[hybrid DFT (HSE06)] intermetallic UNi4Al (F-43m): volume = 13.1 Å³/atom
[DFT (r2SCAN)] calcium palladium germanide CaPdGe2 (Immm): reflectance (450 nm) = 47 %, reflectance (550 nm) = 51 %, reflectance (633 nm) = 56 %, reflectance (650 nm) = 56 %
[DFT (PBEsol)] zinc mercury oxide Zn2HgO3 (R-3m): volume = 11.9 Å³/atom
[r²SCAN with HSE06 band edges] calcium ferrite-type MgAl2O4 (Pnma), Al_i (remark: further charges may be stable): emission width at 300 K (hole capture at charge +2) = 0.93 eV
[DFT (r2SCAN)] Pt3Sb (I4/mmm): plasma frequency = 2.08 eV, rms Fermi velocity = 4.61 ×10⁵ m/s, resistivity times mean free path = 53.5 ×10⁻¹⁶ Ω m², lowest plasma frequency = 1.12 eV, highest plasma frequency = 2.42 eV, resistivity times mean free path along best axis = 39.9 ×10⁻¹⁶ Ω m²
[PET-OMat-S (machine-learned potential)] TaIr2Al5 (I4/mmm): lowest optical phonon at the zone centre (negative if imaginary) = 91.42 cm⁻¹
[DFT (r2SCAN)] CuTaO3F (P-1): distance to the next valence band of its spin = 0.07 eV
[PBE0] beta-Ga2O3 (C2/m), C_O–Mg_Ga (remark: the host may rearrange around C_O–Mg_Ga(+1)): transition level above valence band (+2/+1) = 2.83 eV, transition level above valence band (+1/0) = 3.50 eV
[DFT (r2SCAN)] niobium telluride Nb3Te2 (P21/m): bulk modulus = 91 GPa
[r²SCAN+rVV10] potassium tin selenide K2Sn2Se3 (P213), (1 0 0) face: surface energy = 0.35 J/m2
[DFT (PBEsol)] Cr5BSi3 (P63/mcm), Al_Si, 1 in 12 (remark: doubtful): net spin moment of the cell = 8.82 μB
[hybrid DFT (HSE06)] copper uranium oxide CuU3O10 (P-1): calculated least direct gap = 3.25 eV, calculated band gap with spin-orbit coupling = 3.08 eV
[DFT (PBEsol)] intermetallic NbVMn4(3 3 1) slab (F-43m), no spin: surface energy = 3.41 J/m2
[DFT (PBEsol)] antiferrodistortive SrTiO3, +1.5% biaxial strain in the (110) plane: calculated band gap = 1.91 eV; vs lab value: unstrained SrTiO3 (perovskite, I4/mcm): band gap = 3.22 eV (single crystal, 8 K, photoluminescence)
[PBEsol0] Li2GeO3 (Imm2): calculated band gap = 5.40 eV; vs lab value: Li2GeO3 (phase not stated): optical gap = 6.0 eV (approximate value, photoluminescence)
[DFT (r2SCAN)] Li4Dy3ScSe8 (R-3m): hole mass (in the ab plane) = 1.6 m_e, hole mass (along c) = 0.38 m_e
[DFT (r2SCAN)] neodymium gallium oxide Nd3GaO6 (Cmc21): electron Frohlich coupling = 1.88, electron polaron binding = 121 meV, electron polaron mass = 0.70 m_e, hole Frohlich coupling = 4.61, hole polaron binding = 309 meV, mean longitudinal polar phonon = 63 meV
[r²SCAN+U] NaUBrCl4 (C2/m): field gradient Vzz (Na) = 0.49 ×10²¹ V/m², field gradient's asymmetry (Na) = 0.39, quadrupole coupling size (Na) = 1.24 MHz, highest NQR line (Na) = 0.633 MHz, field gradient Vzz (Br) = -14.0 ×10²¹ V/m², field gradient's asymmetry (Br) = 0.29
[r²SCAN+rVV10] Nb6TeSe2 (C2/m): states at Fermi level with spin-orbit coupling = 0.67 per eV per atom
[r²SCAN+U] triple perovskite Ba3NiNb2O9: bulk over shear modulus = 1.78, longitudinal sound speed = 6.34 km/s, transverse sound speed = 3.60 km/s, mean sound speed = 4.00 km/s, Debye temperature = 499 K, minimum lattice thermal conductivity = 1.3 W/(m K)
[DFT (r2SCAN)] intermetallic TiNi6In (P-6m2): states at the Fermi level per eV per atom of its element (Ti 3d) = 0.41, states at the Fermi level per eV per atom of its element (Ni 3d) = 0.69, states at the Fermi level per eV per atom of its element (In 5s) = 0.029, states at the Fermi level per eV per atom of its element (In 5p) = 0.22
[DFT (r2SCAN)] spinel ZnGa2O4 (Fd-3m): formation energy = -2.01 eV/atom
[DFT (r2SCAN)] LuHCl, O_H in a sheet, 1 in 8 (remark: doubtful: the moment doesn't fit the electron count, so bands are partly filled on this k-mesh): net spin moment of the cell = 0.556 μB, largest spin moment on one atom = 0.030 μB
[r²SCAN with spin–orbit coupling] Cu2ZrTeSeS (C2/m) (remark: The undoped crystal's own electrons and holes change the coefficient by 10 μV/K or more up to 10¹⁹ per cm³ at 600 K and up to 10¹⁹ at 900 K, and the second set's often at heavier doping and lower temperature too. Those values hang on the gap, and on giving electrons and holes the same relaxation time. r2SCAN usually makes a gap too narrow. HSE06 gives these bands a gap of 0.70 eV): undoped Seebeck coefficient (third, 300 K) = -362 μV/K, undoped Seebeck coefficient (third, 600 K) = -281 μV/K, undoped Seebeck coefficient (third, 900 K) = -227 μV/K